DFT results

| crystal | space group | case | functional | remark | result | expt. |
|---|---|---|---|---|---|---|
| CsAu | Pm-3m | -3.6% uniaxial deformation along [001], cell otherwise fixed | DFT (PBE) | - | reciprocal of the direction-averaged inverse hole effective mass 0.131 m_0 | - |
| B2 RuGa | - | 3 GPa | DFT (r2SCAN) | - | average volume per atom 13 Å3/atom | RuGa (Pm-3m) at ambient pressure: volume 13.64 Å³/atom (diffraction) |
| Be10Al2C5N2 | R3m | - | DFT (r2SCAN) | - | formation enthalpy -0.5 eV/atom | - |
| TaNb4Si3 | I4/mcm | - | DFT (PBE) | - | average volume per atom 16 Å3/atom | - |
| fluorite CdF2 | Fm-3m | keeping the CaF2 lattice | r²SCAN0 | - | calculated direct band gap 6.906 eV | unstrained CdF2 (Fm-3m): smallest direct gap 8.7 eV |
| AgNbSe2 | P6_3mc | - | DFT (r2SCAN) | - | density 7.17 g/cm³; cohesive energy 4.25 eV/atom; DOS at E_F 0.07 per eV per atom | - |
| delafossite CuCoO2 | R-3m | temperature: 300, grain: 20 | Boltzmann equation in PET-MAD, on a structure that the potential relaxed and DFT didn't | - | mean phonon thermal conductivity κ_ph at 300 K from the Peierls-Boltzmann equation with a learned interatomic potential 102.26 W m-1 K-1; phonon thermal conductivity in the direction of highest conductivity at 300 K from Boltzmann transport calculations with an ML potential 109.08 W m-1 K-1; MLIP-BTE phonon thermal conductivity at 300 K, minimised over all directions 98.84 W m-1 K-1; κ_L,max/κ_L,min at 300 K (MLIP, BTE) 1.10; average isotopically pure lattice thermal conductivity at 300 K (BTE, machine-learning potential) 105.04 W m-1 K-1; mean relative phonon linewidth at 300 K (BTE, machine-learning potential) 1.4 % | - |
| Be | P6_3/mmc | under biaxial strain of +1.5% in the (10-10) plane, other dimensions fixed | DFT (PBE) | - | DOS within ~0.2 eV of E_F 0.062 states/eV per atom; direction-averaged Drude plasma frequency 5.468 eV; direction-averaged resistivity scaling figure of merit (ρ_0λ) 20.52 10⁻¹⁶ Ω m²; E(ε) − E(0) 3.559 meV per atom; mean in-plane stress (negative in compression) 4.809 GPa | - |
| 1T-SnSSe | - | - | SevenNet-l3i5+D3(BJ) (machine-learned potential) | - | lowest zone-centre optic mode frequency (negative when imaginary) 119.1 cm^-1 | - |
| Sc2ZrAs2Se2 | R3m | - | r²SCAN+rVV10 | - | total magnetic moment per atom 0.0 μB per atom | - |
| C15 LaRu2 | Fd-3m | - | DFT (PBEsol) | - | average volume per atom 18 Å3/atom | volume 19.10 Å³/atom (diffraction) |
| Re2Cu8Al5 | I4/mmm | - | r²SCAN+rVV10 | - | average volume per atom 13 Å3/atom | - |
| MgFeO2 | C2/m | - | r²SCAN+U | - | density 4.74 g/cm³ | - |
| Rb3Cr4O12 | R3 | - | r²SCAN+U | - | maximum magnetic moment on an individual atom 2.42 μB; volume magnetization μ_0M 0.00 T; energy by which FM order is favored over the best competing order -3 meV per magnetic atom | - |
| AgCuAl2 | P3m1 | - | EAM (force field) | doubtful: it relaxed to a cell whose proportions differ from the given one's by over 8% | B_0 101 GPa | - |
| RbAlTe2 | I-4m2 | - | DFT (r2SCAN) | - | average volume per atom 35 Å3/atom | - |
| Mn2ZrSe4 | Cmmm | - | DFT (r2SCAN) | - | maximum magnetic moment on an individual atom 4.36 μB; volume magnetization μ_0M 0.00 T; energy by which FM order is favored over the best competing order -73 meV per magnetic atom | - |
| K4BeAs2 | R-3m | keeping the K4BeP2 lattice | SCAN | - | calculated E_gap 1.5 eV | - |
| NaInO2 | R-3m | - | DFT-LDA | - | m_e* 0.28 m_0 | - |
| Ta3VC2 | P3m1 | - | DFT (PBEsol) | doubtful | bare c-axis plasma frequency ω_p,c 2.684 eV; (ρλ)_c 32.92 10⁻¹⁶ Ω m² | - |
| LiMgGa | P-3m1 | - | DFT (r2SCAN) | - | flat-surface solar absorptance 34 %; −Re(ε)/Im(ε) at a wavelength of 300 nm 1.86; R at 300 nm 76 %; T_vis (daylight, 10 nm thick film) 9 % | - |
| KGeIO6 | P312 | - | hybrid DFT (HSE06) | - | calculated E_gap 4.6 eV | - |
| ZnO | F-43m | +3% biaxial strain in the (111) plane | DFT (PBEsol) | - | B_0 123 GPa | unstrained ZnO (zincite, P63mc): bulk modulus 142.6 GPa (single crystal, 298 K, adiabatic, constant electric field) |
| K2HgBi | I4/mmm | - | DFT (r2SCAN) | - | total magnetic moment per atom 0.0 μB per atom | - |
| ordered Hf0.25Ti0.75C | P4/mmm | - | DFT (PBEsol) | - | formation enthalpy -0.9 eV/atom | - |
| half-Heusler TiPtSn | F-43m | - | DFT (PBE) | - | density 9.93 g/cm³; E_compound − E_competing phases -181 meV per atom; cohesive energy 5.49 eV/atom | - |
| perovskite KMgF3 | - | - | vdW-DF-cx | - | calculated direct band gap 7.404 eV | - |
| LaScS3 | Pnma | - | r²SCAN+rVV10 | - | formation enthalpy -2.4 eV/atom | - |
| BeSbF5 | P-3m1 | - | r²SCAN+rVV10 | - | formation enthalpy -2.8 eV/atom | - |
| Ga | Cmce | - | DFT (PBEsol) | - | unit-cell edge length a 4.510 Å; unit-cell edge length b 7.578 Å; cell parameter along the c axis 4.467 Å; density 6.067 g/cm³; mean nearest-neighbour (NN) spacing 2.482 Å; distance from gallium to the closest atom in its first coordination shell 2.482 Å | a = 4.523, b = 7.661, c = 4.524 Å (diffraction, on the paper's own axes), density 5.91 g/cm³ (complex, 298 K) |
| MgSnP2 | Pna2_1 | - | an optimally tuned hybrid (PBE-based, with a spin-orbit correction) | - | offset of the lowest direct gap above the band gap, calculated with the optimally tuned hybrid 0.00 eV | - |
| Zr2P3S | P4mm | wavelength: 633, thickness: 10 | r²SCAN+rVV10 | - | b* value 4; chroma √(a*² + b*²) 4; flat-surface solar absorptance 47 %; T_vis (daylight, 10 nm thick film) 20 %; width of the photon-energy range with indefinite permittivity 0.60 eV; polarization contrast in reflectance at 633 nm 9 points | - |